{"compound": "RbCr3TeO8", "space_group": "C2/m", "method": "r²SCAN+U", "ρ [g/cm³]": 3.88, "energy relative to competing phases [meV per atom]": 49}
{"compound": "cesium peroxide", "space_group": "Immm", "system": "biaxially strained by +1.2% in the (001) plane", "method": "WC", "calculated bandgap [eV]": 1.72}
{"compound": "gallium-doped Si–12% Ge alloy grown at 600 °C with a dopant concentration of 10^20 cm⁻³", "method": "VASP (PBEsol with hybrid band edges)", "base-10 logarithm of the hole concentration per cm³": 20.00, "EA − EV [eV]": 0.0389, "supersaturation Δμ [eV]": 0.432}
{"compound": "RbLiMnO3", "space_group": "Cmcm", "method": "r²SCAN+U", "highest magnetic moment on any atom [Bohr magnetons]": 2.36, "net magnetization [T]": 0.00, "E(lowest non-FM order) − E(FM) [meV per magnetic atom]": -7}
{"compound": "distorted infinite-layer CaFeO2", "method": "HSE06 hybrid DFT", "calculated smallest direct band-gap energy Eg,dir [eV]": 2.48}
{"compound": "HgBe2F6", "space_group": "C2/c", "method": "r²SCAN+rVV10, averaged at 300 K", "average hole effective mass [mₑ]": 9.93}
{"compound": "wurtzite beryllium telluride", "method": "GLLB-SC", "CBM effective mass [mₑ]": 0.35}
{"compound": "RuIr", "space_group": "R-3m", "method": "DFT-LDA", "volume [Å³ per atom]": 13.5}
{"compound": "lithium nickel oxide", "space_group": "I41/amd", "method": "PBEsol, harmonic", "minimum PBEsol ω_opt at Γ (< 0 if imaginary) [cm-1]": 171, "GGA-PBEsol frequency of the top Gamma-point phonon excluding the LO shift [cm-1]": 572, "min ωph(q) over cell-doubling q (PBEsol, < 0 if imaginary) [cm-1]": 140, "PBEsol minimum phonon frequency ω_min (negative if imaginary, otherwise set to 0) [cm-1]": 0, "maximum phonon frequency (PBEsol) [cm-1]": 590, "mean vibrational frequency calculated with the PBEsol functional [cm-1]": 371, "expt.": "LiNiO2 (R-3m): highest zone-centre phonon = 545 cm⁻¹ (powder, Raman scattering)"}
{"compound": "rhombohedral BaTiO3", "space_group": "R3m", "method": "GGA-PBE", "remark": "doubtful", "hole effective mass (harmonic mean over directions) [mₑ]": 1.224}
{"compound": "KLiTe", "space_group": "P4/nmm", "method": "r2SCAN meta-GGA", "E_f [eV per atom]": -1.27}
{"compound": "AlB2-type titanium diboride", "method": "GGA-PBE", "lowest zone-center optical phonon frequency (negative if imaginary) [cm-1]": 510.6}
{"compound": "Chevrel-type NaMo6S8", "method": "GGA-PBEsol", "ρ [g/cm³]": 5.29, "density of states at the Fermi energy [per eV per atom]": 0.47}
{"compound": "KCuF4", "space_group": "I4/mcm", "method": "r2SCAN meta-GGA", "ρ [g/cm³]": 3.23, "energy relative to competing phases [meV per atom]": 34, "E_coh per atom [eV per atom]": 3.53}
{"compound": "TaPt2", "space_group": "Immm", "method": "linear response in PBEsol", "EPC constant λ": 0.40}
{"compound": "monoclinic indium monoselenide", "space_group": "C2/m", "system": "free-standing 2D crystal, 3-layer", "method": "DFT-LDA", "cleavage energy Ecl [J/m2]": 0.37}
{"compound": "rock-salt lanthanum antimonide", "method": "r²SCAN+rVV10", "elastic shear modulus [GPa]": 34, "modulus of elasticity [GPa]": 85}
{"compound": "ordered Mg0.5Zn0.5Se", "space_group": "P3m1", "method": "GGA-PBEsol", "bulk modulus B0 [GPa]": 55}
{"compound": "CsFe2O3Cl", "space_group": "R3m", "method": "GGA-PBE", "volume [Å³ per atom]": 27.4}
{"compound": "CaPdH2", "space_group": "Cmcm", "method": "r2SCAN meta-GGA", "volume [Å³ per atom]": 13.1}
{"compound": "Ca2AuAs", "space_group": "Fm-3m", "method": "HSE06 hybrid DFT", "calculated smallest direct band-gap energy Eg,dir [eV]": 0.38}
{"compound": "K3VO3S", "space_group": "P21/m", "method": "r²SCAN+rVV10", "E_f [eV per atom]": -2.19}
{"compound": "NaMoO2(PO4)", "space_group": "Fddd", "system": "compare: structure", "method": "GGA-PBEsol", "band gap calculated with the PBEsol functional [eV]": 2.77}
{"compound": "Rb2TaAgPo4", "space_group": "Fddd", "method": "r²SCAN+rVV10", "total magnetic moment per atom [μ_B/atom]": 0.00}
{"compound": "Rb2NiPdF6", "space_group": "P4/mmm", "method": "r²SCAN+U", "ρ [g/cm³]": 5.07, "energy relative to competing phases [meV per atom]": 12}
{"compound": "GeSi2O6", "space_group": "C2", "system": "+3% strain applied along the [100] axis", "method": "r2SCAN meta-GGA", "lowest zone-center optical phonon frequency (negative if imaginary) [cm-1]": 118.8}
{"compound": "AgAl4", "space_group": "I4/mmm", "system": "cell parameters taken from CuAl4", "method": "GGA-PBEsol", "ρ(300 K) [micro-ohm cm]": 4.4}
{"compound": "LuCrSe3", "space_group": "R3c", "system": "transition: Curie", "method": "r²SCAN+rVV10 fit to orders", "Curie–Weiss temperature ΘCW from exchange parameters fitted to magnetic orderings [K]": 123, "magnon bandwidth W from a fit to the energies of magnetic configurations [meV]": 34, "spin-wave stiffness D from energy mapping [meV Å²]": 99}
{"compound": "LaRhGeSi", "space_group": "Cmcm", "method": "PBEsol, at 300 K with vibrations", "PBEsol volume at 300 K including vibrational effects [Å³ per atom]": 19.60}
{"compound": "CaB2SnO6", "space_group": "R-3", "method": "HSE06@PBE", "calculated minimum vertical band gap [eV]": 6.140}
{"compound": "GdRu2Ge2", "space_group": "I4/mmm", "method": "r2SCAN meta-GGA", "highest magnetic moment on any atom [Bohr magnetons]": 7.11, "net magnetization [T]": 0.94, "unsigned degree of spin polarisation at EF [%]": 9, "E(lowest non-FM order) − E(FM) [meV per magnetic atom]": 2, "expt.": "saturation moment per atom = 1.4 μB (in a saturating field, 2 K, vibrating-sample magnetometry)"}
{"compound": "Ca2TiReO6", "space_group": "P21/c", "method": "r2SCAN meta-GGA", "ρ [g/cm³]": 5.95, "E_coh per atom [eV per atom]": 6.23}